Simulation summary

Compound  Symmetry  Functional  Remark  Result  experimental value
monoclinic TaSbO₅  C2/c, no. 15  DFT-r2SCAN  -  elastic constant (C44) 86.3 GPa; elastic constant (C55) 179 GPa; elastic constant (C66) 73.6 GPa; elastic constant (C15) 177 GPa; elastic constant (C25) -54.5 GPa; elastic constant (C35) -13.7 GPa  -
orthorhombic Al₆AuNi₅  Cmmm, no. 65  DFT-r2SCAN  -  elastic constant (C11) 298 GPa; elastic constant (C12) 64.1 GPa; elastic constant (C13) 152 GPa; elastic constant (C22) 292 GPa; elastic constant (C23) 149 GPa; elastic constant (C33) 209 GPa  -
orthorhombic HfO₂  Pbca, no. 61  DFT-r2SCAN  -  elastic constant (C44) 80.2 GPa; elastic constant (C55) 144 GPa; elastic constant (C66) 110 GPa  -
Hf2AgAu  P4mm  DFT-r2SCAN  -  elastic constant (C11) 190 GPa; elastic constant (C12) 117 GPa; elastic constant (C13) 115 GPa; elastic constant (C33) 190 GPa; elastic constant (C44) 81.4 GPa; elastic constant (C66) 97.7 GPa  -
monoclinic MnNiO₂F₂  P2/c, no. 13  r²SCAN+U  -  elastic constant (C11) 199 GPa; elastic constant (C12) 119 GPa; elastic constant (C13) 109 GPa; elastic constant (C22) 246 GPa; elastic constant (C23) 98.2 GPa; elastic constant (C33) 312 GPa  -
FeB-type PtNd  -  DFT-r2SCAN  -  elastic constant (C44) 39.9 GPa; elastic constant (C55) 29.1 GPa; elastic constant (C66) 39.9 GPa  -
triclinic ReInSr₂N₄  P1̄, no. 2  DFT-r2SCAN  -  elastic constant (C11) 118 GPa; elastic constant (C12) 41.3 GPa; elastic constant (C13) 54.9 GPa; elastic constant (C22) 77.6 GPa; elastic constant (C23) 36.4 GPa; elastic constant (C33) 126 GPa  -
tetragonal In₈Pd₄Ca  I4/mmm, no. 139  DFT-r2SCAN  -  elastic constant (C11) 150 GPa; elastic constant (C12) 65.3 GPa; elastic constant (C13) 56.6 GPa; elastic constant (C33) 143 GPa; elastic constant (C44) 31.7 GPa; elastic constant (C66) 32.7 GPa  -
triclinic Mn₆Sr₁₂O₂₃  P1̄, no. 2  r²SCAN+U  -  elastic constant (C45) 0.1 GPa; elastic constant (C46) -0.4 GPa; elastic constant (C56) -6.6 GPa  -
rhombohedral SnLa₂CaO₆  R3, no. 146  DFT-r2SCAN  -  elastic constant (C15) 9.4 GPa  -
BaZnSi3O8  P-1  DFT-r2SCAN  -  elastic constant (C24) -9.1 GPa; elastic constant (C25) 3.9 GPa; elastic constant (C26) -7.6 GPa; elastic constant (C34) -8.8 GPa; elastic constant (C35) -0.9 GPa; elastic constant (C36) -3.2 GPa  -
cubic Ni₆Ca₃Si₂  Im3̄m, no. 229  DFT-r2SCAN  -  elastic constant (C11) 167 GPa; elastic constant (C12) 74.8 GPa; elastic constant (C44) 70.8 GPa  -
monoclinic ZrSrSi₂O₇  C2, no. 5  DFT-r2SCAN  -  elastic constant (C11) 288 GPa; elastic constant (C12) 87.2 GPa; elastic constant (C13) 103 GPa; elastic constant (C22) 189 GPa; elastic constant (C23) 120 GPa; elastic constant (C33) 212 GPa  -
Ti3AsN  Cmcm  DFT-r2SCAN  -  elastic constant (C11) 290 GPa; elastic constant (C12) 133 GPa; elastic constant (C13) 127 GPa; elastic constant (C22) 235 GPa; elastic constant (C23) 136 GPa; elastic constant (C33) 378 GPa  -
Mo₅SiB₂ T2 phase  -  DFT-r2SCAN  -  elastic constant (C11) 501 GPa; elastic constant (C12) 173 GPa; elastic constant (C13) 199 GPa; elastic constant (C33) 422 GPa; elastic constant (C44) 176 GPa; elastic constant (C66) 148 GPa  C11 480 GPa (single crystal), C12 166 GPa (single crystal), C13 197 GPa (single crystal), C33 415 GPa (single crystal), C44 174 GPa (single crystal), C66 143 GPa (single crystal)
monoclinic Sn₇Au₄Sr₃  C2/m, no. 12  DFT-r2SCAN  -  elastic constant (C44) 32.1 GPa; elastic constant (C55) 20.6 GPa; elastic constant (C66) 26.2 GPa; elastic constant (C15) -3.2 GPa; elastic constant (C25) -0.8 GPa; elastic constant (C35) -1.1 GPa  -
Ir4GaAl3  P4/mmm  DFT-r2SCAN  -  elastic constant (C11) 365 GPa; elastic constant (C12) 195 GPa; elastic constant (C13) 196 GPa; elastic constant (C33) 361 GPa; elastic constant (C44) 124 GPa; elastic constant (C66) 128 GPa  -
tetragonal PtSrN  P4/mmm, no. 123  DFT-r2SCAN  -  elastic constant (C11) 122 GPa; elastic constant (C12) 50.8 GPa; elastic constant (C13) 42.2 GPa; elastic constant (C33) 546 GPa; elastic constant (C44) 24.3 GPa; elastic constant (C66) 52.5 GPa  -
monoclinic ZnNa₂O₂  P2₁/c, no. 14  DFT-r2SCAN  -  elastic constant (C46) -7.2 GPa  -
orthorhombic In₃Zr₃Sc₂  Pmmm, no. 47  DFT-r2SCAN  -  elastic constant (C44) 67.5 GPa; elastic constant (C55) 67.3 GPa; elastic constant (C66) 43.9 GPa  -
rhombohedral NiBa₄O₆  R3̄c, no. 167  r²SCAN+U  -  elastic constant (C11) 134 GPa; elastic constant (C12) 55.3 GPa; elastic constant (C13) 43.6 GPa; elastic constant (C33) 180 GPa; elastic constant (C44) 32.6 GPa; elastic constant (C14) -0.6 GPa  -
monoclinic TiAsS₄  P2/m, no. 10  r²SCAN+rVV10  -  elastic constant (C11) 159 GPa; elastic constant (C12) 42.0 GPa; elastic constant (C13) 13.2 GPa; elastic constant (C22) 130 GPa; elastic constant (C23) 8.4 GPa; elastic constant (C33) 32.4 GPa  -
monoclinic NiN₂H₆Cl₂  C2/m, no. 12  r²SCAN+U+rVV10  -  elastic constant (C11) 36.0 GPa; elastic constant (C12) 23.2 GPa; elastic constant (C13) 16.3 GPa; elastic constant (C22) 36.2 GPa; elastic constant (C23) 20.0 GPa; elastic constant (C33) 63.0 GPa  -
Sr2LaSi6  P6/mmm  DFT-r2SCAN  elastically unstable  elastic constant (C11) 67.6 GPa; elastic constant (C12) 82.8 GPa; elastic constant (C13) 40.2 GPa; elastic constant (C33) 106 GPa; elastic constant (C44) 52.1 GPa  -